First-principles data

formula; space group; system; theory; remark; result; expt.
Cu3Ag5; Amm2; uniaxially strained by +0.8% along [010]; EAM (force field); -; "strain energy E_s 0.149 meV/atom; longitudinal stress in uniaxial tension (+) or compression (−) 0.369 GPa"; -
BaGa2Se4; I422; -; r2SCAN+rVV10; -; "C11 51.9 GPa; C12 19.8 GPa; C13 18.7 GPa; C33 87.0 GPa; C44 20.7 GPa; C66 15.5 GPa"; -
CaB2C2; I4/mcm; phosphorus incorporated on the carbon sublattice; HSE06; -; "charge-state transition level (+/0) referenced to the VBM 0.97 eV; charge-state transition level (+/0) under the CBM 0.03 eV"; -
wurtzite AlN; P63mc; interstitial Pd, in the growth that favours it most; r2SCAN with HSE06 band edges; -; "formation energy at the VBM for charge state +4 3.08 eV; formation energy at the VBM for charge state +3 3.19 eV; formation energy at the VBM for charge state +2 3.69 eV; formation energy at the VBM for charge state +1 5.21 eV; formation energy at the VBM for charge state -1 12.85 eV; formation energy at the VBM for charge state -2 18.62 eV"; -
PtCoSc2; P4/mmm; -; r2SCAN; -; "λ_dip (reflectance) 550 nm; reflectance at the dip 42 %"; -
HfO2; Pbca; -; TPSS; -; cell volume per atom 13.1 Å^3/atom; volume = 11.04 Å³/atom (diffraction)
Ba4RhGa3; Pmm2; -; r2SCAN; -; bulk modulus B 24 GPa; -
Sr3Cu4As4; P-3m1; -; r2SCAN; -; "density 5.72 g/cm^3; formation energy with respect to competing phases 46 meV/atom; cohesive energy 3.70 eV per atom; DOS at E_F 0.42 per eV per atom"; -
ScCu3S3; R-3; -; r2SCAN; -; isochoric specific heat capacity (298 K) 0.486 J/g·K; -
Al6Ge5; R-3c; hydrogen at an interstitial site; r2SCAN with HSE06 band edges; -; "charge-state transition level (+/-) referenced to the VBM 0.56 eV; charge-state transition level (+/-) under the CBM 0.27 eV"; -
IrNbSr; P4/nmm; hafnium incorporated on the niobium sublattice, 1 in every 8 substituted; HSE06; -; substitutional energy -0.65 eV; -
CuZn5; Amm2; -; r2SCAN; -; "shear elastic modulus 56.6 GPa; modulus of elasticity in tension 144 GPa; Poisson's ratio (μ) 0.28; density 8.03 g/cm^3; hydrostatic bulk modulus 107 GPa; universal anisotropy factor A_U 0.19"; -
CaCr2(PO4)2; P-1; -; r2SCAN+U; -; "C45 -7.7 GPa; C46 -3.7 GPa; C56 9.8 GPa"; -
Ga4FeSr; Pmma; germanium incorporated on the gallium sublattice (4-fold site), 1 in every 16 substituted; HSE03; doubtful: a label or description may not fit the structure that was computed; total spin magnetic moment of the cell 7.798 μ_B; -
GaPdNiBa; R3m; -; r2SCAN; -; "spectral reflectance R(λ) at 450 nm 52 %; spectral reflectance R(λ) at 550 nm 51 %; spectral reflectance R(λ) at 633 nm 54 %; spectral reflectance R(λ) at 650 nm 54 %"; -
SrYPd2In4; Amm2; -; r2SCAN; metallic, and in good metals electrons carry most of the heat; "ratio of bulk modulus to shear modulus 2.41; compressional wave velocity 3.84 km/s; shear wave velocity 1.99 km/s; Debye-averaged speed of sound 2.22 km/s; Debye characteristic temperature 232 K; minimum lattice thermal conductivity 0.53 W m⁻¹ K⁻¹"; -